First-principles data

As measured, Cs2CrCl5·4H2O (C2/c) has a volume of 18.03 Å³/atom (diffraction). At the r²SCAN+U level, Cs2CrCl5·4H2O (space group C2/c) shows a cell volume per atom of 18 A^3/atom. At the PET-OMat-S (machine-learned potential) level, CaGeHg (space group P63/mmc, No. 194) shows an arithmetic mean of the Voigt and Reuss shear moduli of 23.46 GPa, a Young's modulus (Voigt–Reuss–Hill average) of 59.14 GPa, a single-crystal elastic constant C11 of 90.29 GPa, a single-crystal elastic constant C12 of 42.92 GPa, a single-crystal elastic constant C13 of 24.21 GPa and a single-crystal elastic constant C33 of 42.75 GPa. In the lab, Co3Nb (C15, Fd-3m) at ambient pressure shows a saturation moment per atom of 0.128 μB. At the LDA level, Co3Nb (space group I4/mmm, No. 139) (at p = 6 GPa) shows a net magnetization of 0.3 μB per atom. At the r²SCAN level, the (11-21) surface of Zr2Te (space group P-62m) shows an E_surf of 0.9 J/m². According to r²SCAN, B2CGd (space group Pmma, No. 51) has a net magnetization of 0.0 μB per atom. At the PBEsol level, MnNiZr8 (space group C2/m, No. 12) (SL with (m, n) = (1, 1)) shows a formation enthalpy of -0.1 eV/atom. According to PBEsol, CNTaZr (space group P63mc, No. 186) has a cell volume per atom of 12 A^3/atom. According to HSE06, the In2STe2 (100) surface (space group Imm2, No. 44) (6.5-Å-thick slab) has an average nearest-neighbour interatomic distance of 2.526 Å, a geometric slab thickness excluding atomic radii of 6.602 Å and a minimum distance between any two atoms of 2.397 Å. According to HSE06+BSE, K2LiIrH6 (space group P-3m1) has a refractive index n at 589 nm with electron-hole interaction of 1.913. At the r²SCAN level, B2Cs3O6Sr (space group P-3m1, No. 164) shows a cell volume per atom of 19 A^3/atom. According to Boltzmann equation in r²SCAN+rVV10, RhSiSe (space group Pbca) has a ratio of coherence conductivity κ_c to total lattice thermal conductivity κ_L at room temperature (BTE with the r2SCAN functional) of 1.08 %, a lattice thermal conductivity anisotropy ratio κ_max/κ_min at room temperature (BTE, r2SCAN) of 1.62, a κ_lat along the lowest-conductivity axis (T = 300 K, BTE, r²SCAN) of 14.62 W/(m·K), a mean relative phonon linewidth at room temperature (BTE, r2SCAN) of 0.35 %, a Tr(κ_L)/3 at room temperature from DFT (r2SCAN) and the Boltzmann transport equation of 18.89 W/(m·K) and an orientationally averaged lattice contribution to the thermal conductivity for a crystallite size of 20 nm at room temperature (vdW-corrected r2SCAN) of 4.31 W/(m·K). Experimentally, Ag2O3Se (P21/c) has a density of 5.93 g/cm³ (298 K). According to r²SCAN, Ag2O3Se (space group P21/c, No. 14) has a ΔE_hull of 0.0 meV per atom, a cohesive energy E_c of 3.36 eV/atom and a density of 6.53 g/cc.